| Formula | Symmetry | Case | experiment | Functional | Remark | Heat of formation [eV per atom] |
|---|---|---|---|---|---|---|
| cubic Ba2LaVO6 | Fm-3m | - | - | r2SCAN meta-GGA | - | -3.15 |
| triclinic MgMn5Ti(PO4)6 | P1 | - | - | r2SCAN+U | - | -2.51 |
| MoSi2-type Au2Al | I4/mmm | - | Au2Al (phase not stated): formation enthalpy -25 kcal/mol (298 K) | HSE06 hybrid DFT | - | -0.33 |
| orthorhombic Sc3Cu4Ge2Si2 | Immm | - | - | r2SCAN meta-GGA | - | -0.62 |
| orthorhombic Rb2SrCaAsP | Pmm2 | superlattice, 1/1 stacking | - | r2SCAN meta-GGA | - | -0.95 |
| rhombohedral Zr2Zn2C | R-3m | - | - | r2SCAN meta-GGA | - | -0.44 |
| monoclinic Ba4PdRe2O12 | C2/m | - | - | r2SCAN meta-GGA | - | -2.36 |
| Al3BP4 | Pmm2 | - | - | HSE06 hybrid DFT | - | -0.52 |
| tetragonal CuAu6Ge | I4/mmm | - | - | r2SCAN meta-GGA | - | 0.06 |
| rhombohedral HfSi5C6 | R3 | - | - | MS1 | - | -0.15 |
| hexagonal Sm3MgAlS7 | P6_3 | - | - | r2SCAN meta-GGA | - | -2.06 |
| cubic Mn4Co8Ge3P | Pm-3m | - | - | r2SCAN meta-GGA | - | -0.30 |
| orthorhombic Sr2Ta2O7 | Cmcm | - | - | r2SCANh | - | -3.34 |
| tetragonal Hg2SiS4 | I-42m | - | - | DFT (PBEsol) | - | -0.40 |
| Ni3P | I-4 | - | formation enthalpy -210 kJ/mol, or -0.54 eV/atom (298 K, thermochemical tables) | r2SCAN meta-GGA | - | -0.44 |
| trigonal TiZr3SSe7 | P3m1 | - | - | TM | doubtful: it includes the strain energy of another functional's geometry | -1.36 |
| orthorhombic Nd2HPO2 | Cmcm | - | - | r2SCAN+D4 | - | -2.45 |
| monoclinic K3Pr2YS6 | C2/m | - | - | r2SCAN+rVV10 | - | -2.15 |
| orthorhombic SnSi2O6 | C222 | C222 ordering, 33% unlike pairs | - | SevenNet-0 (machine-learned potential) | - | -2.30 |
| orthorhombic Mg5Ag6Ga | Immm | - | - | MS0 | doubtful: it includes the strain energy of another functional's geometry | -0.29 |
| tetragonal NaLiO | P4/nmm | - | - | r2SCAN meta-GGA | - | -1.66 |
| tetragonal HfNi15Cu14H16 | P4 | - | - | r2SCAN meta-GGA | - | -0.02 |
| monoclinic Rb2UWSb2O12 | C2/m | - | - | r2SCAN meta-GGA | - | -2.27 |
| Rh4Al | I4/m | - | - | optPBE-vdW | doubtful: it includes the strain energy of another functional's geometry | -0.37 |